Computed values

| Compound | Symmetry | Method | Result | observed |
|---|---|---|---|---|
| monoclinic BaSiP2 | C2/c | r2SCAN+rVV10 shifted to the HSE06 gap | refractive index in the long-wavelength limit 2.86; high-frequency dielectric constant ε∞ 8.21; optical constant n at 589 nm 3.21; birefringence Δn at long wavelengths 0.026; birefringence value (Δn) at λ = 589 nm 0.036; energy at which direct absorption first reaches 1 per micrometre 2.19 eV | - |
| Ba2LaNpO6 | P21/c | r2SCAN shifted to the HSE06 gap | refractive index in the long-wavelength limit 1.97; high-frequency dielectric constant ε∞ 3.86; optical constant n at 589 nm 2.00; birefringence Δn at long wavelengths 0.019; birefringence value (Δn) at λ = 589 nm 0.020; Abbe number 38 | - |
| monoclinic Ca4NBr5 | C2/m | r2SCAN+rVV10 shifted to the HSE06 gap | refractive index in the long-wavelength limit 1.91; high-frequency dielectric constant ε∞ 3.66; optical constant n at 589 nm 1.97; birefringence Δn at long wavelengths 0.008; birefringence value (Δn) at λ = 589 nm 0.013; Abbe number 23 | - |
| tetragonal NaBiF4 | P4/mmm | r2SCAN shifted to the HSE06 gap+SOC | refractive index in the long-wavelength limit 1.68; high-frequency dielectric constant ε∞ 2.84; optical constant n at 589 nm 1.71; birefringence Δn at long wavelengths 0.030; birefringence value (Δn) at λ = 589 nm 0.033; Abbe number 34 | - |
| rhombohedral KTaBr3Cl3 | R3m | r2SCAN+rVV10 shifted to the HSE06 gap | refractive index in the long-wavelength limit 1.96; high-frequency dielectric constant ε∞ 3.83; optical constant n at 589 nm 2.08; birefringence Δn at long wavelengths 0.009; birefringence value (Δn) at λ = 589 nm 0.028; Abbe number 8.1 | - |
| tetragonal Cs2Mg2SbAs | P4mm | r2SCAN+rVV10 shifted to the HSE06 gap | refractive index in the long-wavelength limit 2.64; high-frequency dielectric constant ε∞ 6.98; optical constant n at 589 nm 3.05; birefringence Δn at long wavelengths 0.073; birefringence value (Δn) at λ = 589 nm 0.159; energy at which direct absorption first reaches 1 per micrometre 1.89 eV | - |
| tetragonal FeAl3 | P4_2/mnm | r2SCAN shifted to the HSE06 gap | refractive index in the long-wavelength limit 4.21; high-frequency dielectric constant ε∞ 17.8; optical constant n at 589 nm 4.59; birefringence Δn at long wavelengths 0.099; birefringence value (Δn) at λ = 589 nm 0.597; energy at which direct absorption first reaches 1 per micrometre 1.47 eV | - |
| Li4HfVO6 | C2 | r2SCAN+U shifted to the HSE06 gap | refractive index in the long-wavelength limit 1.97; high-frequency dielectric constant ε∞ 3.89; optical constant n at 589 nm 2.02; birefringence Δn at long wavelengths 0.157; birefringence value (Δn) at λ = 589 nm 0.179; Abbe number 27 | - |
| monoclinic Os2OF8 | C2/m | r2SCAN+rVV10 shifted to the HSE06 gap | refractive index in the long-wavelength limit 1.97; high-frequency dielectric constant ε∞ 3.89; optical constant n at 589 nm 2.13; birefringence Δn at long wavelengths 0.707; birefringence value (Δn) at λ = 589 nm 0.990; energy at which direct absorption first reaches 1 per micrometre 3.31 eV | - |
| NH4FeBr3 | P1 | r2SCAN+U+rVV10 shifted to the HSE06 gap | refractive index in the long-wavelength limit 1.86; high-frequency dielectric constant ε∞ 3.45; optical constant n at 589 nm 1.90; birefringence Δn at long wavelengths 0.037; birefringence value (Δn) at λ = 589 nm 0.045; Abbe number 26 | - |
| t-AlF3 | - | r2SCAN shifted to the HSE06 gap | refractive index in the long-wavelength limit 1.34; high-frequency dielectric constant ε∞ 1.81; optical constant n at 589 nm 1.35; birefringence Δn at long wavelengths 0.000; birefringence value (Δn) at λ = 589 nm 0.000; Abbe number 150 | AlF3 (R-3c): refractive index 1.38 (average index) |
| tetragonal SrCaCu2F8 | I-4 | r2SCAN shifted to the HSE06 gap | refractive index in the long-wavelength limit 1.47; high-frequency dielectric constant ε∞ 2.17; optical constant n at 589 nm 1.48; birefringence Δn at long wavelengths 0.042; birefringence value (Δn) at λ = 589 nm 0.045; Abbe number 80 | - |
| SnN2S2 | C2/m | r2SCAN+rVV10 shifted to the HSE06 gap | refractive index in the long-wavelength limit 2.20; high-frequency dielectric constant ε∞ 4.83; optical constant n at 589 nm 2.31; birefringence Δn at long wavelengths 0.175; birefringence value (Δn) at λ = 589 nm 0.218; energy at which direct absorption first reaches 1 per micrometre 3.01 eV | - |
| monoclinic KGd(SO4)2·H2O | P2_1/c | r2SCAN shifted to the HSE06 gap | refractive index in the long-wavelength limit 1.56; high-frequency dielectric constant ε∞ 2.43; optical constant n at 589 nm 1.57; birefringence Δn at long wavelengths 0.019; birefringence value (Δn) at λ = 589 nm 0.020; Abbe number 96 | refractive index 1.554 (single crystal, at 488 nm, least principal value, 298 K) |
| trigonal BaCu2SnS4 | P3_121 | r2SCAN shifted to the HSE06 gap | refractive index in the long-wavelength limit 2.63; high-frequency dielectric constant ε∞ 6.90; optical constant n at 589 nm 2.98; birefringence Δn at long wavelengths 0.053; birefringence value (Δn) at λ = 589 nm 0.003; energy at which direct absorption first reaches 1 per micrometre 1.64 eV | BaCu2SnS4 (trigonal P31): electronic permittivity 4.8 (film, spectroscopic ellipsometry) |
| triclinic C13H16ClN3O2S | P-1 | r2SCAN+rVV10 shifted to the HSE06 gap | refractive index in the long-wavelength limit 1.78; high-frequency dielectric constant ε∞ 3.17; optical constant n at 589 nm 1.83; birefringence Δn at long wavelengths 0.205; birefringence value (Δn) at λ = 589 nm 0.244; Abbe number 22 | - |